Task: estimate the GGA-PBE result for tetragonal Na3PS4.
Answer: formation energy -0.89 eV/atom

Q: What does WC give for Pt4Cu3 (R3) (-0.5% uniaxial strain along [1-100])?
A: The density of states within about 0.2 eV of the Fermi level is 0.815 states/eV per atom.

Q: What does HSE give for Pd7Ir (Fm-3m)?
A: The density of states within about 0.2 eV of the Fermi level is 1.183 states/eV per atom.

Q: What does r²SCAN give for Ba5(BO3)3(CN) (C222_1, orthorhombic) (remark: signs depend on the cell's orientation)?
A: The electrons' part of the Pockels coefficient (r63) is -0.21 pm/V, the electrons' part of the Pockels coefficient (r52) is -0.22 pm/V and the electrons' part of the Pockels coefficient (r41) is -0.22 pm/V.

Task: estimate the r²SCAN result for BaCa5Zn4 (P4/mmm, tetragonal).
Answer: nearest neighbours (Ca–Zn) 3.16 Å and nearest neighbours (Ba–Ba) 3.71 Å

Task: estimate the r²SCAN result for La2Au4Zn3Cd (C222).
Answer: density 10.61 g/cm³, mean distance to the nearest neighbour 2.761 Å, lattice constant a 5.868 Å, lattice constant b 12.47 Å, lattice constant c 5.878 Å and mean distance from Zn to its 8 nearest neighbours 2.802 Å

Task: estimate the r²SCAN result for Co5Ir2 (C2/m, monoclinic).
Answer: site moments (Ir) 0.85 μB

Q: What does r²SCAN give for PrCr2Si2C (P4/mmm, tetragonal) (remark: without LO-TO splitting)?
A: The highest zone-center phonon is 569 cm-1.

Q: What does r2SCAN+rVV10 give for LiOH·H2O (C2/m, monoclinic)?
A: The nearest neighbours (O–H) is 0.97 Å and the nearest neighbours (Li–O) is 1.95 Å.

Task: estimate the r²SCAN result for Mg3Ir2PdIn3 (P-62m).
Answer: mean Bader basin volume (Mg) 5.9 Å³, mean Bader basin volume (Ir) 29.7 Å³, mean Bader basin volume (Pd) 22.4 Å³ and mean Bader basin volume (In) 20.8 Å³

Task: estimate the r²SCAN result for LiV4Ru5 (P4/mmm, tetragonal).
Answer: interband ε2 (0.5 eV) 62, interband ε2 (0.75 eV) 49, interband ε2 (1 eV) 43, interband ε2 (1.25 eV) 37, interband ε2 (1.5 eV) 44 and interband ε2 (2 eV) 44

Task: estimate the r2SCAN+rVV10 with HSE06 band edges result for hexagonal BN(0001) grown on hexagonal Sr3GaN3(0001).
Answer: valence offset (film less substrate) -2.99 eV and conduction offset (film less substrate) 1.11 eV

Task: estimate the r²SCAN result for YMg6Zr (P-6m2, hexagonal).
Answer: reflectance (450 nm) 58 %, reflectance (550 nm) 59 %, reflectance (633 nm) 62 % and reflectance (650 nm) 62 %

Q: What does r²SCAN give for Ti2PtNiSi2 (R3m, rhombohedral) (+2.4% uniaxial strain along [11-20])?
A: The calculated smallest direct gap is 1.357 eV.

Task: estimate the revTPSS result for Ca2BeSi2O7 (P-421m).
Answer: calculated band gap 5.13 eV

Task: estimate the r2SCAN+rVV10 with HSE06 band edges result for rhombohedral Ge4As2Te7(0001) grown on tetragonal Sr4As2O(001).
Answer: valence offset (film less substrate) 0.318 eV and conduction offset (film less substrate) -1.27 eV

Task: estimate the PET-OMat-S+D3(BJ) (machine-learned potential) result for Sb2TeSeS (C2/m, monoclinic).
Answer: formation energy -0.26 eV/atom

Q: What does r²SCAN give for Eu3(BO3)2 (C2/c, monoclinic) (at 600 K)?
A: The lattice thermal conductivity is 1.5 W/(m K), the isotopically pure lattice thermal conductivity is 1.5 W/(m K), the lattice thermal conductivity in 100 nm grains is 1.3 W/(m K), the lattice thermal diffusivity is 0.55 mm²/s, the isochoric heat capacity is 2.70 MJ/(m³ K) and the heat capacity weighted anharmonic linewidth percent of frequency is 5.1.

Task: estimate the r²SCAN result for HfRhBi (F-43m) (at 600 K).
Answer: lattice thermal conductivity 5.7 W/(m K), isotopically pure lattice thermal conductivity 5.8 W/(m K), lattice thermal conductivity in 100 nm grains 4.0 W/(m K), lattice thermal diffusivity 3.0 mm²/s, isochoric heat capacity 1.90 MJ/(m³ K) and heat capacity weighted anharmonic linewidth percent of frequency 1.5

Q: What does PET-OMAD-S (machine-learned potential) give for Y2Ir2In (Immm, orthorhombic) (+3% biaxial strain in the (100) plane, other dimensions held)?
A: The lowest optical phonon at the zone centre (negative if imaginary) is 74.45 cm⁻¹.

Q: What does r²SCAN give for orthorhombic La2TiO5?
A: The electron density of states mass is 4.3 m_e, the effective density of conduction states at 300 K is 2.2e+20 per cm³, the distance to the next conduction band is 0.00 eV, the hole mass is 3.1 m_e, the hole density of states mass is 7.5 m_e and the effective density of valence states at 300 K is 5.2e+20 per cm³.

Q: What does N12-SX give for RbK3Na2As2 (P3m1, trigonal) (-3% uniaxial strain along [11-20])?
A: The calculated band gap is 0.64 eV.

Q: What does r²SCAN give for K2NpSnO6 (Fm-3m, cubic)?
A: The energy above hull is 16 meV/atom, the cohesive energy is 5.09 eV/atom, the density is 6.24 g/cm³ and the formation energy with spin-orbit coupling is -2.476 eV/atom.

Task: estimate the r²SCAN result for Mn2Co (I4/mmm, tetragonal).
Answer: formation energy -0.23 eV/atom

Task: estimate the r²SCAN result for Na5WO4N (Cmc2_1, orthorhombic).
Answer: electron mass (along c) 1.6 m_e, electron mass (along a) 1.6 m_e and electron mass (along b) 6.8 m_e

Task: estimate the r²SCAN result for Ba3Au2Zn3 (Cmcm, orthorhombic).
Answer: volume 29.9 Å³/atom

Q: What does r²SCAN give for Pd5Ag2Bi2 (C2/m, monoclinic)?
A: The reflectance (450 nm) is 55 %, the reflectance (550 nm) is 59 %, the reflectance (633 nm) is 60 % and the reflectance (650 nm) is 61 %.

Task: estimate the r2SCAN+U+rVV10 result for CuNpCl5 (C2/c).
Answer: volume 28.1 Å³/atom

Q: What does r2SCAN+rVV10 with HSE06 band edges give for a zinc vacancy in MgZnSn2As4 (I-4, tetragonal) (in the growth that favours it most) (remark: further charges may be stable)?
A: The formation energy with Fermi level in mid gap is 1.62 eV.

Experiment gives NaBr (Fm-3m) a formation enthalpy of -361 kJ/mol (compiled standard enthalpy).
Q: What does rVV10 give for rock-salt NaBr?
A: The formation energy is -1.62 eV/atom.

Q: What does CHGNet 0.3.0+D3(BJ) (machine-learned potential) give for C4H11NO2S (Pmn21) (+2.25% shear strain between [100] and [001])?
A: The energy relative to the unstrained cell is 0.137 meV/atom and the shear stress is 0.274 GPa.

Task: estimate the GGA-PBEsol result for MgIn2PbCl6 (R3).
Answer: volume 28.3 Å³/atom